Simulation summary

We ran PBEsol on La4SbSe2S (Imma) and found that its θD^el is 263.6 K.
We ran r2SCAN with HSE06 band edges on ZrSi2 on Si(001), with segregated Ag (remark: this method failed its lab check) and found that its electron Schottky barrier is 0.17 eV and its hole Schottky barrier is 0.95 eV.
In the lab, AlAs (F-43m) shows a = 5.661 Å (zincblende, 298 K) and a density of 3.7 g/cm³ (zincblende, 298 K). When zinc-blende AlAs (F-43m) is calculated with r2SCAN, the unit cell dimension a is 5.677 Å, the density is 3.700 g/cm^3, the mean nearest-neighbor separation is 2.458 Å, the shortest Al–X distance (X in the first shell) is 2.458 Å and the longest center-to-vertex distance in the Al coordination polyhedron is 2.458 Å.
When Ni5Ag3 (Cmmm) is calculated with r2SCAN, the net magnetization is 0.35 μB per atom.
When ScNb(PO4)2(SO4) (Cc) is calculated with r2SCAN, the splitting of the top two valence bands is 0.20 eV.
When the (021) surface of PtSnSe (Pca21) (ending in half a plane of Se over Sn, Pt, Se and Sn, from the bulk band edges) is calculated with r2SCAN, the surface EA is 4.59 eV.
When LiMgInO3 (Imm2) is calculated with r2SCAN+rVV10, the volume is 10.1 A^3/atom.
We ran r2SCAN on Mn2Ga2Si (P-3m1) and found that its net magnetization is 0.95 μB per atom.
When rhodium substituting for aluminum (RhAl) (site 2 of 2) in D022 niobium trialuminide (1 in 27) is calculated with HSE06 (remark: doubtful: it includes the strain energy of another functional's geometry), the substitution energy E_sub is 0.16 eV.
When In2Po5 (C2/m) is calculated with r2SCAN+rVV10 shifted to the HSE06 gap, the index of refraction for b-polarized light (589 nm) is 4.75, the refractive index (589 nm, 20° from c) is 4.45 and the RI at 589 nm (vibration direction 14° from a) is 4.74.
When YTiO (P4/nmm) is calculated with rSCAN (remark: doubtful: it includes the strain energy of another functional's geometry), the formation enthalpy is -2.10 eV per atom.
We ran LDA on SnIBr2 (C2/m) (-3% biaxial strain in the (001) plane, other dimensions held) and found that its computed band gap is 0.91 eV.
We ran r2SCAN+rVV10 on CaPtO3(010) (Cmcm) deposited on magnesium fluoride (100) (P4_2/mnm) and found that its interfacial work of separation is 1.28 J/m2, its shortest interatomic distance across the interface is 1.95 Å and its interface dipole barrier is -2.76 eV.
When Nb3Ir2Pd (P4/mmm) is calculated with r2SCAN, the average net Bader charge per Nb atom is 1.11 e, the average net Bader charge per Ir atom is -1.21 e and the average net Bader charge per Pd atom is -0.91 e.
We ran r2SCAN+rVV10 with HSE06 band edges on C2/m Ni3Sn4(100) on Pmc21 AlGaN2(010) [wurtzite (10-10)] (remark: this method failed a lab check: a barrier's change between two metals on one substrate) and found that its electron Schottky barrier is 2.23 eV and its hole Schottky barrier is 2.16 eV.
We ran r2SCAN+rVV10 on iron(110) (Im-3m) deposited on 6H silicon carbide (0001)B (remark: this method failed a lab check: work of separation) and found that its interfacial work of separation is 4.22 J/m2.
We ran LDA on LaCoSn5 (P4/mmm) and found that its DOS near EF (about ±0.2 eV) is 0.550 states/eV per atom.
When Zr2ZnSb3 (P-4m2) is calculated with r2SCAN, the volume-normalised absorption cross-section of a small spherical particle in water over 400–700 nm is 10 μm²/μm³ and the volume-normalised absorption cross-section of a small spherical particle in water over 700–1350 nm is 6.6 μm²/μm³.
We ran r2SCAN+rVV10 on KAg2NpBr8 (P-1) and found that its CBM effective mass is 0.68 mₑ.
When Ni9CuZn2 (P4/mmm) is calculated with r2SCAN, the nearest-neighbour Ni–Cu distance is 2.47 Å, the first-neighbor distance r(Ni–Ni) is 2.47 Å and the nearest-neighbour Ni–Zn distance is 2.49 Å.
When LaAg5Te4 (Immm) is calculated with r2SCAN with spin–orbit coupling, the r²SCAN energy gap with spin-orbit interaction is 0.16 eV.
We ran r2SCAN+D4 on GST124 (GeSb2Te4) (R3m) and found that its volume is 31.5 A^3/atom.
When Sc6WO12 (R-3) is calculated with r2SCAN, the Pugh's ratio B/G is 2.17, the vl is 7.66 km/s, the transverse sound velocity is 4.09 km/s, the average elastic wave velocity vm is 4.57 km/s, the Debye temperature TD is 606 K and the glass limit of κ_lat is 1.7 W/(m·K).
When RbZnIn2P3 (P4_2/mmc) is calculated with r2SCAN, the B0 is 54 GPa.
We ran r2SCAN on Ac6NpO12 (R-3) (remark: the magnetic order is undecided) and found that its net magnetization is 0.05 μB per atom.
In experiments on Sr2MgWO6 (I4/m), the highest zone-centre phonon is 857 cm⁻¹ (powder, Raman). When double perovskite strontium magnesium tungstate (I4/m) is calculated with r2SCAN, harmonic, the softest optical mode frequency at the Γ point (r2SCAN, negative for an unstable mode) is 26 1/cm, the highest q = 0 phonon frequency from the analytic part of the r2SCAN dynamical matrix is 853 1/cm, the lowest r2SCAN vibrational frequency among modes that double the unit cell (negative for an imaginary mode) is 33 1/cm, the frequency of the most unstable phonon mode from r2SCAN (negative, or 0 if all modes are stable) is 0 1/cm, the highest lattice vibrational frequency from the r2SCAN meta-GGA is 854 1/cm and the mean phonon wavenumber at the r²SCAN level is 335 1/cm.
When ordered Sn0.25Si0.75 (P3m1) (-1% uniaxial strain along [0001]) is calculated with PET-OMat-S (machine-learned potential), the volume is 23.8 A^3/atom.
When n-type carriers in YNbN2 (P6_3/mmc) is calculated with r2SCAN with spin–orbit coupling (remark: The undoped crystal's own electrons and holes change the coefficient by 10 μV/K or more up to 10¹⁹ per cm³ at 300 K, up to 10¹⁹ at 600 K and up to 10²⁰ at 900 K, and the second set's often at heavier doping and lower temperature too. Those values, of which some even have their sign reversed, hang on the gap, and on giving electrons and holes the same relaxation time. r2SCAN usually makes a gap too narrow. HSE06 gives these bands a gap of 0.35 eV), the 900 K Seebeck coefficient when doped to 1e+19 carriers per cubic centimeter is -43 μV/K, the 900 K Seebeck coefficient when doped to 1e+20 carriers per cubic centimeter is -188 μV/K and the 900 K Seebeck coefficient when doped to 1e+21 carriers per cubic centimeter is -110 μV/K.
We ran r2SCAN on tribarium silicate (Ba3SiO5) (I4/mcm) and found that its density is 5.75 g/cm^3, its energy above the convex hull of competing phases is -5 meV atom⁻¹ and its crystal binding energy relative to isolated atoms is 5.93 eV per atom.
When Ta3W4 (I4/mmm) is calculated with r2SCAN, the imaginary part of the dielectric constant due to interband transitions at 0.5 eV is 20, the imaginary part of the dielectric constant due to interband transitions at 0.75 eV is 27, the imaginary part of the dielectric constant due to interband transitions at 1 eV is 38, the imaginary part of the dielectric constant due to interband transitions at 1.25 eV is 29, the imaginary part of the dielectric constant due to interband transitions at 1.5 eV is 26 and the imaginary part of the dielectric constant due to interband transitions at 2 eV is 21.
We ran HSE06 on a (100)-oriented surface of PtZn3 (I4/mmm) (5.7 Å film) (remark: doubtful: it includes the strain energy of another functional's geometry) and found that its γ_surf is 1.23 J/m2.
In the lab, LiMgN (antifluorite type) shows a density of 2.41 g/cm³. We ran r2SCAN on LiMgN (Pnma) and found that its density is 2.43 g/cm^3, its energy above the convex hull of competing phases is -63 meV atom⁻¹ and its crystal binding energy relative to isolated atoms is 3.47 eV per atom.